At the r2SCAN level, the (21-30) facet of Lu-Ni compound LuNi5 in P6/mmm, #191 shows a surface formation energy of 2.27 J/m².
According to r2SCAN+U, of the electrons alone, at long wavelengths, CaV2O6 in C2/m has a Δn of 0.234 and a n of 1.931.
According to r2SCAN, Mg3ZnIn2 in Ibam has an energy width ΔE of the hyperbolic window of 0.00 eV and an avg. Im ε_inter for λ from 800 to 2500 nm of 36.
According to r2SCAN, CuAu-ordered InGaP2 in P-4m2 (remark: signs depend on the cell's orientation) has a Pockels coefficient r51 of 1.87 pm/V and a Pockels coefficient r13 of 1.79 pm/V.
At the r2SCAN level, the Mg-Nb-Pt compound Mg4NbPt5 in P4/mmm, #123 shows a resistivity–mean free path product along the worst axis of 14.7 ×10⁻¹⁶ Ω m².
According to r2SCAN, europium-151 Mössbauer spectra of europium osmium rhodium boride EuOsRhB2 in F222, #22 has an average isomer shift relative to EuF3 of -6.2 mm/s.
At the r2SCAN level, the Y-Ag-Pd-Bi compound YAg3Pd8Bi4 in I4/mmm, #139 shows a ρ_calc of 11.45 g/cm^3, an average nearest-neighbor distance ⟨d_NN⟩ of 2.861 angstrom, a unit-cell edge length a of 6.895 angstrom, a lattice parameter c of 12.81 angstrom, an average bond length from Y to its 14 closest atoms of 3.104 angstrom and an average bond length from Ag to its 14 closest atoms of 3.071 angstrom.
At the r2SCAN+rVV10 level, HfS2(0001) with a BeSe(111)A overlayer shows a work of separation per unit area of 0.40 J/m², a minimum distance across the interface d_min of 2.31 angstrom and an interface dipole (ID) of 0.08 eV.
According to r2SCAN, the gallium nitride GaN has a G_Hill of 112.3 GPa, a Young's modulus (Voigt–Reuss–Hill average) of 282.4 GPa, an elastic tensor component C11 of 355.2 GPa, an elastic tensor component C12 of 133.3 GPa and an elastic tensor component C13 of 92.13 GPa. When GaN (P63mc) is measured, the shear modulus is 118 GPa, the Young's modulus is 290 GPa, the C11 is 390 GPa (wurtzite, single crystal, bulk), the C12 is 145 GPa (298 K) and the C13 is 106 GPa (wurtzite, single crystal, bulk).
According to TM, the Zr-Sc-Rh compound ZrScRh10 in C2/m, #12 (remark: doubtful: it includes the strain energy of another functional's geometry) has an E_f of -0.38 eV per atom.
According to rev-vdW-DF2, the titanium sulfide TiS2 in Pa-3, #205 has a bulk modulus of 108 GPa. Experimentally, TiS2 (P-3m1) has a bulk modulus of 45.9 GPa (by x-ray diffraction under pressure).
At the r2SCAN level, the barium strontium palladium phosphide BaSrPd3P3 in Immm, #71 shows an average QTAIM charge of Ba of 1.29 e, an average QTAIM charge of Sr of 1.42 e, an average QTAIM charge of Pd of -0.30 e and an average QTAIM charge of P of -0.60 e.
According to r2SCAN, the Ta-Zn-Ga compound TaZnGa2 in I-4m2, #119 has a stiffness coefficient c11 of 236 GPa, a stiffness coefficient c12 of 149 GPa, a stiffness coefficient c13 of 63.9 GPa, a stiffness coefficient c33 of 251 GPa, a stiffness coefficient c44 of 89.7 GPa and a stiffness coefficient c66 of 160 GPa.
At the r2SCAN level, the La-Zn-Al compound La2Zn2Al3 in C2/m, #12 shows an average QTAIM atomic volume of La of 24.0 Å3, an average QTAIM atomic volume of Zn of 22.8 Å3 and an average QTAIM atomic volume of Al of 20.1 Å3.
According to r2SCAN+rVV10, the (100) facet of Li6SbOF in F-43m, #216 has a surface formation energy of 0.57 J/m².
According to PBEsol, the Sc-Ir-Au compound Sc4IrAu in P4/mmm, #123 (remark: doubtful) has a net spin moment of 0.17 μB/atom.